orthorhombic NOCl (nitrogen oxychloride) in Pnma (at 4 gigapascals) was studied in LDA, where its calculated smallest direct gap equals 1.774 eV. LiHg2TlTe4 in I-42m was studied in HSE06, where its calculated smallest direct gap equals 0.775 eV. Within HISS+SOC, the (110) surface of orthorhombic TlKSe$_{3}$ in Cmc2$_{1}$ (12.0 Å thick film) is found to have a calculated smallest direct gap of 1.900 eV. GeSiC2 in P-4m2 (at 2 GPa) was studied in GW (G₀W₀@r2SCAN), where its calculated smallest direct gap equals 2.781 eV. Cd2AsI in I-42d (at 3 GPa) was studied in optB88-vdW, where its calculated smallest direct gap equals 0.696 eV. Within DD-r2SCANH, orthorhombic Zn$_{2}$Mg$_{2}$S$_{3}$Te in Amm2 is found to have a calculated smallest direct gap of 2.652 eV. monoclinic SnGe$_{3}$S$_{2}$TeSe in Cm (at 1 gigapascals) was studied in MS-PBEl (remark: doubtful: the gap is so narrow that the bands may be crossed or inverted), where its calculated smallest direct gap equals 0.168 eV. Within r2SCAN, CsCl-type calcia (at 2 gigapascals) is found to have a calculated smallest direct gap of 3.577 eV. Experimentally, CaO (NaCl structure, Fm-3m) at ambient pressure has a smallest direct gap of 6.88 eV (2 K, at X). Within r2SCAN+rVV10, monoclinic C$_{2}$H$_{6}$Hg in P2$_{1}$/c is found to have a calculated smallest direct gap of 4.600 eV. monoclinic Al$_{2}$Ga$_{2}$As$_{3}$Sb in C2 was studied in r2SCAN, where its calculated smallest direct gap equals 1.238 eV. The (110) surface of BaYAgSe3 in Cmcm (4.0 Å film) was studied in HSE12s, where its calculated smallest direct gap equals 1.933 eV. Within HSE06, rhombohedral Cd$_{6}$MgS$_{7}$ in R3m is found to have a calculated smallest direct gap of 2.349 eV. CsKS in F-43m was studied in PBEsol, where its calculated smallest direct gap equals 2.596 eV. Within r2SCAN, orthorhombic RbO$_{2}$Cl in Cmcm (+1% equibiaxial strain in (001)) is found to have a calculated smallest direct gap of 3.396 eV. Within DD-r2SCANH, tetragonal ZrPb$_{2}$O$_{2}$Se$_{2}$ in I4/mmm (uniaxial [110] strain of +3%) is found to have a calculated smallest direct gap of 2.524 eV. Within RS-DDH+SOC, cubic TlNaFr$_{2}$F$_{6}$ in Fm-3m is found to have a calculated smallest direct gap of 7.322 eV. cubic WZrK$_{2}$O$_{6}$ in Fm-3m was studied in LDA, where its calculated smallest direct gap equals 1.918 eV. Within MS2, CdTe (cadmium telluride) (uniaxial [001] strain of +3%) is found to have a calculated smallest direct gap of 0.953 eV. In experiments on unstrained CdTe (zincblende, F-43m), the band gap is 1.49 eV (298 K, direct). Within r2SCAN, trigonal V$_{2}$HfBaO$_{8}$ in P-3m1 (+1% equibiaxial strain in (10-10)) is found to have a calculated smallest direct gap of 3.524 eV. monoclinic Al$_{4}$NP$_{2}$As in Cm (at the lattice parameters of Ga$_{4}$NP$_{2}$As) was studied in evGW0@r2SCAN, where its calculated smallest direct gap equals 1.524 eV. CaZn3Se4 in Pm was studied in evGW@r2SCAN, where its calculated smallest direct gap equals 3.016 eV. Within DD-PBE0, ScVO4 in Cmcm is found to have a calculated smallest direct gap of 5.320 eV. Measurements on ScVO4 (I41/amd) find an optical gap of 3.49 eV (77 K, lowest band of the luminescence excitation spectrum). Mg5HgO6 in Amm2 was studied in TPSS, where its calculated smallest direct gap equals 1.411 eV. CdSnO3 in R-3 (at 10 GPa) was studied in SCAN0, where its calculated smallest direct gap equals 4.248 eV. Experimentally, CdSnO3 (ilmenite, R-3) at ambient pressure has a band gap of 3.07 eV.